Calculated properties

r²SCAN+rVV10 gives monoclinic As₂I₂SeTe (space group Pm) an energy above the convex hull of 10 meV atom⁻¹, an atomisation energy per atom of 2.52 eV per atom, a mass density of 5.35 g/cm^3 and an E_form (SOC) of -0.139 eV per atom.
DFT-r2SCAN predicts that tetragonal As₄Ba₂Pd₃Pt (space group P-4m2) has a 400–700 nm absorption cross section per volume of a sphere in water in the small-particle limit of 26 μm²/μm³ and a 700–1350 nm absorption cross section per volume of a sphere in water in the small-particle limit of 7.0 μm²/μm³.
DFT-HSE06 predicts that Ag2ZnSiSSe3 (space group Cm) (-1.6% biaxial strain in the (100) plane) has a wavenumber of the lowest-lying optical phonon at the Brillouin zone centre (negative if imaginary) of 44.02 cm-1.
r²SCAN+SOC predicts that tetragonal AgScY₂ (space group P4mm) has a V/N of 27 Å³ per atom.
DFT-PBEsol gives tetragonal AuTi₃ (space group P4/mmm) a V/N of 16 Å³ per atom. Measurements on AuTi3 (Pm-3m) find a volume of 17.83 Å³/atom (diffraction).
DFT-r2SCAN gives tetragonal Co₂GeZn (space group P4/mmm) a largest spin magnetic moment in an atom-centered sphere of 0.75 μ_B.
r²SCAN+SOC predicts that the (100) surface of Sr2Pt2Al3 (space group C2/m) (9.7 Å film) has a vacuum work function of 3.0 eV.
DFT-r2SCAN gives tetragonal Ca₂Cu₄Ge₃Pt (space group P-4m2) a V_zz at the Ca nucleus of 0.50 ×10²¹ V/m², an EFG asymmetry (Ca) of 0.66, a magnitude of C_Q(Ca) of 0.494 MHz and a frequency of the uppermost Ca NQR line of 0.101 MHz.
r²SCAN+rVV10 shifted to the HSE06 gap predicts that triclinic I₁₀IrY₆ (space group P-1) has a refractive index at 589 nm for light polarized at 4° to a of 2.20, a 589 nm refractive index along an indicatrix axis inclined at 18° to b of 2.61 and a principal refractive index at 589 nm (axis nearly normal to the ab plane) of 2.74.
DFT-r2SCAN gives a disordered solid solution of Cu₁.₉₁₇Ag₁.₀₈₃AsS₄ (space group Pmn2₁) an average nearest-neighbor distance d(Cu–S) of 2.30 Å and an average nearest-neighbor distance d(Ag–S) of 2.52 Å.
DFT-HSE06 gives Co on the Ge site in orthorhombic barium digermanate (space group Cmce) (8f site at (0, 0.17, 0.82)) an E(+/0) - E_VBM of 0.40 eV, an E_CBM - E(+/0) of 3.51 eV, an E(0/-) - E_VBM of 1.51 eV, an E_CBM - E(0/-) of 2.40 eV, an E(-/2-) - E_VBM of 3.17 eV and an E_CBM - E(-/2-) of 0.74 eV.
DFT-r2SCAN predicts that amorphous Ni55Ir18P18Ta9 (remark: a learned potential made the glass; this method failed its lab check) has a κ_total(100 K) of 1.91 W/(m·K), a κ_total(150 K) of 2.72 W/(m·K), a κ_total(200 K) of 3.49 W/(m·K), a κ_total(250 K) of 4.25 W/(m·K), a κ_total(400 K) of 6.48 W/(m·K) and a κ_total(500 K) of 7.95 W/(m·K).
DFT-r2SCAN gives orthorhombic AuMg₅Pd₂ (space group Pbam) a V/N of 17 Å³ per atom.
DFT-r2SCAN predicts that ZrTaGa4 (space group I-4m2) has a formation energy from the elements of -0.4 eV per atom.
DFT-r2SCAN gives SrAgSbS3 (space group P21/m) a splitting of the top two valence bands of 0.13 eV.
DFT-r2SCAN gives trigonal Ba₂InRh₄Sn (space group P-3m1) a magnitude of C_Q(In) of 531 MHz, a frequency of the uppermost In NQR line of 88.6 MHz, a V_zz at the Sn nucleus of 13.3 ×10²¹ V/m² and an EFG asymmetry (Sn) of 0.00.
DFT-r2SCAN gives tetragonal LaMnOSb (space group P4/nmm) a bulk elastic modulus of 65 GPa.
DFT-r2SCAN gives CaCu2Al2 (space group P4/nmm) a 3d orbital population per Cu atom (occupied states) of 9.7, an occupied Cu 3d band centre relative to E_F of -3.48 eV, a 3p orbital population per Al atom (occupied states) of 2.7 and an occupied Al 3p band centre relative to E_F of -2.58 eV.
DFT-r2SCAN predicts that tetragonal AlCoGa₄ (space group I4/mcm) has a mass density of 6.58 g/cm^3, a decomposition energy ΔE_d (compound minus competing phases) of 36 meV atom⁻¹, an atomisation energy per atom of 3.42 eV per atom and a DOS at E_F of 0.38 per eV per atom.
DFT-HSE06 gives CaTa3ON5 (space group P1) a theoretical smallest direct band-gap energy E_g,dir of 3.09 eV, a theoretical electronic band gap E_g with SOC included of 2.95 eV, a mass density of 9.16 g/cm^3 and a decomposition energy ΔE_d (compound minus competing phases) of 70 meV atom⁻¹.
DFT-r2SCAN gives Mn5Se8 (space group P-3m1) a Mn 3d partial density of states at the Fermi level per eV per Mn atom of 0.23 and a Se 4p partial density of states at the Fermi level per eV per Se atom of 0.37.
DFT-r2SCAN gives orthorhombic Ba₂O₃Pu (space group Cmc2₁) an energy above the convex hull of 61 meV atom⁻¹, an atomisation energy per atom of 5.40 eV per atom, a mass density of 6.79 g/cm^3 and an E_form (SOC) of -2.758 eV per atom.
r²SCAN + spin-orbit coupling gives rhombohedral La₃MnPt₈ (space group R3m) a magnetization due to electron spin of 0.24 T.
DFT-r2SCAN predicts that Rb2Al2Si3O10 (space group Fdd2) has a bulk-to-shear modulus ratio of 1.31, a speed of sound (longitudinal) of 4.53 km s⁻¹, a sound velocity v_T (shear mode) of 2.79 km s⁻¹, a v_m of 3.08 km s⁻¹, a T_D of 368 K and a minimum lattice thermal conductivity κ_min of 0.91 W/(m·K).